ordered Cd0.2Zn0.8Te (space group R-3m) by PBEsol (remark: doubtful) => mean density of states in a window of roughly ±0.2 eV centred on EF 0.417 states/eV per atom
ordered Zr1.5Ti0.5CGe (space group P3m1) by r²SCAN => mean density of states in a window of roughly ±0.2 eV centred on EF 0.373 states/eV per atom, G_Hill 92.27 GPa, Young's modulus E in the Hill approximation 230.5 GPa, stiffness matrix element C11 262.7 GPa, stiffness matrix element C12 82.69 GPa, stiffness matrix element C13 105.2 GPa
MnPd2In (space group Fm-3m), +3% biaxial strain in the (001) plane, other dimensions held by HSE06 => mean density of states in a window of roughly ±0.2 eV centred on EF 0.339 states/eV per atom, spin polarisation near the Fermi level -13.67 %, maximum site-projected spin moment 4.545 μB; vs measured: unstrained MnPd2In (Fm-3m): ordered moment = 4.3 μB (powder, for Mn, neutron diffraction)
Nb2AuC (space group R-3m) by r²SCAN+D3(BJ)-ATM+SOC => mean density of states in a window of roughly ±0.2 eV centred on EF 0.506 states/eV per atom, mean Fermi velocity ⟨vF⟩ 4.848 10⁵ m/s